DFT results

At the PET-MAD-S 1.6 (machine-learned potential) level, Cu2Se (Pn-3m) shows a lowest q = 0 optical phonon frequency ν_opt (minus sign if imaginary) of -41.04 cm-1.

At the r2SCAN meta-GGA level, Al21Pt8 (101) (I41/a) (Al-terminated, with PtAl2 beneath) shows an E_surf of 1.45 J/m².

At the r2SCAN meta-GGA level, Ca4ZnO5 (R-3m) shows a formation enthalpy of -2.86 eV atom⁻¹.

At the r2SCAN meta-GGA level, Ca2Au2In3Ga (Cm) shows an interband part of Im ε(ω) at a photon energy of 0.5 eV of 37, an interband part of Im ε(ω) at a photon energy of 0.75 eV of 38, an interband part of Im ε(ω) at a photon energy of 1 eV of 31, an interband part of Im ε(ω) at a photon energy of 1.25 eV of 28, an interband part of Im ε(ω) at a photon energy of 1.5 eV of 26 and an interband part of Im ε(ω) at a photon energy of 2 eV of 21.

As measured, AgNCO (Cmcm) has an optical gap of 4.0 eV (optical). According to N12-SX, AgNCO (Cmcm) has a calculated bandgap energy of 2.99 eV.

According to PBEsol, at the ground state's structure, Al5Sc4YLa5SiO23N (C2) (site: La1) has a Ce(III) 5d level depth below E_C (est.) of 0.38 eV.

According to r2SCAN+rVV10 with HSE06 band edges, Nb5Se4 (100) [I4/m]/SiS2 (100) [Ibam] (remark: this method failed a lab check: a barrier's change between two metals on one substrate) has a Schottky barrier Φ_n of 0.806 eV and a Schottky barrier Φ_p of 3.07 eV.

In experiments on PbSO4 (Pnma), the formation enthalpy is -1.589 eV/atom (BaSO4 type, 298 K). According to optB88-vdW, anglesite (PbSO4) has a formation enthalpy of -1.56 eV atom⁻¹.

At the DFT (PBEsol) level, LaRu2SiAs (I4mm) (at 2 GPa) shows a lowest q = 0 optical phonon frequency ν_opt (minus sign if imaginary) of 122.8 cm-1.

At the r2SCAN meta-GGA level, Ru6ZrYB4 (Pmmm) shows a Bader partial charge averaged over Y sites of 1.68 e, a Bader partial charge averaged over Zr sites of 1.64 e, a Bader partial charge averaged over Ru sites of -0.37 e and a Bader partial charge averaged over B sites of -0.28 e.

According to r2SCAN meta-GGA, Sr2Cu3SnGe4 (P-4m2) has a distance between the nearest copper and germanium atoms of 2.45 Å, a distance between the nearest tin and germanium atoms of 2.71 Å and a distance between the nearest strontium and germanium atoms of 3.27 Å.

At the HSE06 hybrid DFT level, Ni5Pt7 (Pmm2) (under biaxial strain of -1% in the (010) plane) shows a calculated bandgap energy of 0.00 eV.

In experiments on ZnGa2O4 (spinel, Fd-3m), the bulk modulus is 233 GPa. At the r2SCAN meta-GGA level, ZnGa2O4 (Imma) shows a B_0 of 205 GPa.

At the r2SCAN+rVV10 level, CdSbP (P3m1) (remark: without LO-TO splitting) shows a maximum zone-center phonon frequency (no LO-TO splitting) of 247 cm-1.

At the r2SCAN meta-GGA level, Al3Ag7 (Pm) shows an Ag-4d N(E_F) per eV per Ag atom of 0.048 and an Al-3p N(E_F) per eV per Al atom of 0.36.

At the r2SCAN + spin-orbit coupling level, electrons in TiMo2Se4S2 (P3m1) (remark: The undoped crystal's own electrons and holes change the coefficient by 10 μV/K or more up to 10²¹ per cm³ at 300 K, up to 10²¹ at 600 K and up to 10²¹ at 900 K, and the second set's often at heavier doping and lower temperature too. Those values, of which some even have their sign reversed, hang on the overlap, and on giving electrons and holes the same relaxation time. r2SCAN can close a real gap. HSE06 gives these bands a gap of 0.05 eV) shows a 900 K Seebeck coefficient when doped to 1e+18 carriers per cubic centimeter of 42 μV K⁻¹, a 900 K Seebeck coefficient when doped to 1e+19 carriers per cubic centimeter of 41 μV K⁻¹, a 900 K Seebeck coefficient when doped to 1e+20 carriers per cubic centimeter of 34 μV K⁻¹ and a 900 K Seebeck coefficient when doped to 1e+21 carriers per cubic centimeter of -28 μV K⁻¹.

According to r2SCAN meta-GGA, CoSc2 (I4/mmm) has a L* of 74, a CIE 1976 a* coordinate of 4, a b* (CIELAB color) of 4 and a chroma C* of 6.

According to r2SCAN+rVV10, a WC (10-10) [P-6m2]/ZrSiSe (001) [P4/nmm] junction has an interface separation energy of 0.54 J/m², a shortest distance across the interface of 2.08 Å and a work function of the film minus that of the substrate of 0.57 eV.

As measured, TiS2 (P-3m1) has an electron mass of 1.5 m_e (C6 (CdI2 type), 9e+20 carriers per cm³, 298 K, n-type, slightly Ti-rich) and an electron mass of 1.5 m_e (C6, single crystal, 9e+20 carriers per cm³, 298 K, n-type, Ti-rich). At the r2SCAN+rVV10 level, 1T-TiS2 (P-3m1) shows an in-plane electron effective mass m*_ab of 0.52 m_0 and an electron effective mass along c of 1.3 m_0.

When NaSbF4 (P21/c) is measured, the density is 3.85 g/cm³ (calculated from measured unit cell, X-ray cell). According to r2SCAN+rVV10, NaSbF4 (P21/c) has a shear modulus μ of 10.2 GPa, a modulus of elasticity in tension of 26.4 GPa, a Poisson's ratio of 0.29, a D_calc of 4.17 g/cm^3, an inverse volume compressibility of 18.1 GPa and a universal anisotropic index of 1.7.

At the LDA (VWN) level, InAgTe2 (R-3m) (in the unit cell of AgBiTe2) shows an average Fermi velocity of 6.142 10⁵ m/s.

According to r2SCAN + spin-orbit coupling, positive charge carriers (holes) in Te (R-3) (remark: The undoped crystal's own electrons and holes change the coefficient by 10 μV/K or more up to 10¹⁸ per cm³ at 600 K and up to 10²⁰ at 900 K, and the second set's often at heavier doping and lower temperature too. Those values hang on the gap, and on giving electrons and holes the same relaxation time. r2SCAN usually makes a gap too narrow. HSE06 gives these bands a gap of 0.77 eV) has a max. power factor/τ (T = 300 K) of 55 ×10¹⁰ W/(m K² s), a max. power factor/τ (T = 600 K) of 110 ×10¹⁰ W/(m K² s) and a max. power factor/τ (T = 900 K) of 140 ×10¹⁰ W/(m K² s).

At the r2SCAN with HSE06 band edges level, amorphous Al2O3 with an Ir3Zr overlayer (remark: a learned potential made the glass; doubtful) shows a Schottky barrier Φ_p of 4.024 eV.

According to AM05, AgBC4N4 (P-43m) has a calculated largest spacing between adjacent energy levels near the Fermi level of 4.403 eV and a calculated energy separation between the highest filled and lowest empty states of 4.403 eV.